Computed values

Formula & Space group & System & lab value & Method & Theoretical E_gap [eV] \\
\hline
RbBa2IO6 & R-3 & - & - & hybrid DFT (HSE06) & 4.65 \\
Au2SiTe3 & Cc & - & - & r2SCAN+rVV10 & 1.06 \\
SrLi2SiTe4 & P-421m & - & - & TASK & 0.00 \\
trirutile CoTa2O6 & - & - & optical gap = 3.22 eV (taking the gap as direct, at an unstated temperature, by diffuse reflectance, on a powder) & r2SCAN+D3 & 1.74 \\
Ba2SiTe2S2 & P21/m & - & - & hybrid DFT (HSE06) & 2.29 \\
Ca4ZnO5 & I4 & (110) surface, 10.4 Å film & - & hybrid DFT (HSE06) & 3.37 \\
Cs2NaAu2 & C2/c & - & - & hybrid DFT (HSE06) & 0.00 \\
Cs2Te2 & Pbam & - & - & hybrid DFT (HSE06) & 1.83 \\